DFT results

Task: estimate the r2SCAN+rVV10 result for monoclinic K₂LaPrS₄ [P2/m, No. 10].
Answer: V/N 28.3 Å^3/atom

Q: What does rev-vdW-DF2 give for β-BiI [C2/m]?
A: The V/N is 40.5 Å^3/atom.
Experiment gives it a volume of 39.78 Å³/atom (diffraction).

Q: What does r2SCAN meta-GGA give for monoclinic Dy₅S₇ [C2/m, No. 12]?
A: The V/N is 22.7 Å^3/atom.

Q: What does SevenNet-0 (machine-learned potential) give for monoclinic In₂AlAs₃ [Cm, No. 8]?
A: The V/N is 27.5 Å^3/atom.

Q: What does r2SCAN meta-GGA give for orthorhombic CuPtPSe₂ [Cmc2₁, No. 36]?
A: The V/N is 18.5 Å^3/atom.

Task: estimate the r2SCAN+rVV10 result for monoclinic Cs₃TbY₂S₆ [C2/m, No. 12].
Answer: V/N 28.7 Å^3/atom

Q: What does optB88-vdW give for tetragonal C₃Si₂ [I4₁/amd, No. 141]?
A: The V/N is 9.5 Å^3/atom.

Q: What does HSE06 hybrid DFT give for tetragonal Ag₂CdSiSe₄ [I-42m, No. 121] (-0.5% uniaxial strain along [001])?
A: The V/N is 25.9 Å^3/atom.